| Element | Atomic electron affinity (kJ/mol) |
|---|---|
| phosphorus (P) | 72 |
| sulfur (S) | 200 |
| chlorine (Cl) | 349 |
| argon (Ar) | unbound |